DFT results

Q: What does r²SCAN give for HfTiMoZn in P4mm, tetragonal?
A: The CIELAB lightness L* is 74, the a* is 2, the color parameter b* is -5 and the C*ab is 5.

Task: estimate the PET-OMat-S (machine-learned potential) result for Ga3Al2N4P in Cm, monoclinic (-1% biaxial strain parallel to (010)).
Answer: minimum optical phonon frequency ω_min at the Γ point (imaginary modes negative) 101.0 cm-1

Task: estimate the r2SCAN with HSE06 band edges result for O on Sb's site in half-Heusler HfCoSb in F-43m (remark: further charges may be stable).
Answer: ε(0/-) − Ev 0.68 eV, Ec − ε(0/-) 0.80 eV, ε(-/2-) − Ev 0.99 eV, Ec − ε(-/2-) 0.48 eV, ε(2-/3-) − Ev 1.20 eV and Ec − ε(2-/3-) 0.28 eV

Task: estimate the r²SCAN result for NiRh7 in Fm-3m.
Answer: unscreened plasma energy of the conduction electrons 8.29 eV, lowest plasmon energy 8.95 eV, plasmonic FOM (−Re ε/Im ε) at 633 nm 1.2, solar absorptivity of the opaque material 17 %, VLT (10 nm film) 12 % and average interband ε₂ between 800 and 2500 nm 65

Q: What does r²SCAN give for La2Ni4Ge3Si in P-4m2, tetragonal?
A: The plasma frequency is 4.21 eV, the RMS Fermi velocity is 4.18 ×10⁵ m/s, the product of resistivity and mean free path is 12.3 ×10⁻¹⁶ Ω m², the ωp,min is 2.90 eV, the highest plasma frequency ωp in any direction is 4.74 eV and the ρλ product along the best axis is 9.78 ×10⁻¹⁶ Ω m².

Q: What does r2SCAN+U give for BaNi(SeO4)2 in R-3, rhombohedral?
A: The G is 33.6 GPa, the modulus of elasticity in tension is 83.9 GPa, the Poisson's ratio σ is 0.25, the crystal density is 4.90 g/cm³, the bulk modulus B is 52.6 GPa and the universal elastic anisotropy index is 1.1.

Task: estimate the r²SCAN result for SrFe4Sb12 in Im-3, cubic (ISPIN = 1).
Answer: compression modulus 92 GPa
Experimentally, SrFe4Sb12 (filled skutterudite, Im-3) has a bulk modulus of 91 GPa (300 K, high-pressure synchrotron powder XRD).

Q: What does r²SCAN give for BaLaCuO2(BO3) in P4bm?
A: The G is 60.2 GPa, the modulus of elasticity in tension is 154 GPa, the Poisson's ratio σ is 0.28, the crystal density is 6.12 g/cm³, the bulk modulus B is 114 GPa and the universal elastic anisotropy index is 0.40.

Q: What does LDA give for AuAl in P21/m, monoclinic (+1.5% [001] uniaxial strain)?
A: The DOS near EF (about ±0.2 eV) is 0.243 states/eV per atom.

Task: estimate the PET-OMat-S (machine-learned potential) result for Na4H2O2BrCl in Pm, monoclinic (-3% [010] uniaxial strain).
Answer: minimum optical phonon frequency ω_min at the Γ point (imaginary modes negative) 68.66 cm-1

Task: estimate the r2SCAN+rVV10 with HSE06 band edges result for H-phase Ti2AlN (0001) on cubic CsAu (110) (remark: this method failed a lab check: a barrier's change between two metals on one substrate).
Answer: φBn -0.18 eV and φBp 1.25 eV

Q: What does r²SCAN give for Ag2CdSiSe2S2 in C2, monoclinic?
A: The electric field gradient Vzz at Se is 23.7 ×10²¹ V/m², the asymmetry parameter η of the Se EFG tensor is 0.52, the electric field gradient Vzz at S is 10.3 ×10²¹ V/m², the asymmetry parameter η of the S EFG tensor is 0.57, the S NQCC (absolute value) is 17.2 MHz and the highest S NQR frequency is 9.08 MHz.

Q: What does r²SCAN give for MgTiB4 in P6/mmm?
A: The formation energy is -0.62 eV/atom.

Task: estimate the vdW-DF-cx result for Cs2KRbCa4Sb4 in I4mm, tetragonal (-1% [100] uniaxial strain).
Answer: calculated minimum direct band gap 1.620 eV

Q: What does r²SCAN give for Zr2IrZn in P21/m, monoclinic?
A: The bandwidth of hyperbolic dispersion is 0.00 eV and the average interband ε₂ between 800 and 2500 nm is 40.

Task: estimate the r2SCAN+U result for NiRhTeO6 in P42nm (at 600 K).
Answer: median MFP of heat-carrying phonons 36 nm, median vg (heat carriers) 3.8 km s⁻¹ and median relaxation time τ of the heat carriers 8.5 ps

Task: estimate the r²SCAN result for CuPtTeO6 in C2/c, monoclinic.
Answer: compression modulus 128 GPa

Task: estimate the r²SCAN result for La3CuO6 in P2/m.
Answer: hole effective mass along b 1.6 m_e, hole band mass in a direction inclined at 29° to [100] 2.5 m_e and m* of holes at 29° from the normal to (001) 5.8 m_e

Task: estimate the r2SCAN+U result for Mn5O8 in C2/m, monoclinic.
Answer: mean on-site interatomic force constant (IFC) for Mn 339 N/m and mean on-site interatomic force constant (IFC) for O 231 N/m

Q: What does r²SCAN give for a Mo3Ir gate on a-ZrO2 (remark: a learned potential made the glass)?
A: The work function of the separated electrode is 4.113 eV and the W_sep (unrelaxed) is 2.743 J m⁻².

Task: estimate the r2SCAN+rVV10 result for CsCr5Te8 in C2/m, monoclinic.
Answer: magnitude of the spin contribution to the chromium magnetic moment in the presence of SOC 3.21 Bohr magnetons, magnitude of the spin contribution to the tellurium magnetic moment in the presence of SOC 0.17 Bohr magnetons and net spin moment with SOC 15.18 μB per formula unit

Task: estimate the r2SCAN+rVV10 result for BaAg2SiSe2S2 in C2.
Answer: mean atoms-in-molecules (AIM) charge on Ag 0.34 e, mean atoms-in-molecules (AIM) charge on Ba 1.51 e, mean atoms-in-molecules (AIM) charge on Si 2.48 e, mean atoms-in-molecules (AIM) charge on Se -1.07 e and mean atoms-in-molecules (AIM) charge on S -1.26 e

Q: What does r²SCAN give for BaNi2Ge2 in Pnma, orthorhombic?
A: The plasma frequency is 2.38 eV, the RMS Fermi velocity is 3.56 ×10⁵ m/s, the product of resistivity and mean free path is 35.8 ×10⁻¹⁶ Ω m², the ωp,min is 1.96 eV, the highest plasma frequency ωp in any direction is 3.01 eV and the ρλ product along the best axis is 27.2 ×10⁻¹⁶ Ω m².

Q: What does r²SCAN give for La2PtCu in Amm2, orthorhombic?
A: The G is 14.1 GPa, the modulus of elasticity in tension is 39.6 GPa, the Poisson's ratio σ is 0.40, the crystal density is 8.81 g/cm³, the bulk modulus B is 68.1 GPa and the universal elastic anisotropy index is 0.42.